Simulation summary

## ordered GeTe0.5Se0.5 (Pm)
r²SCAN+rVV10 results
mean atomic volume Vat (T = 300 K): 25.76 Å3/atom
theoretical density at a temperature of 300 K: 5.67 g/cm^3
static bulk modulus: 34 GPa
bulk modulus (0 K): 34 GPa
experimental value: GeTe0.5Se0.5 (alloy, R3m): bulk modulus = 43 GPa (synchrotron powder XRD in a diamond anvil cell)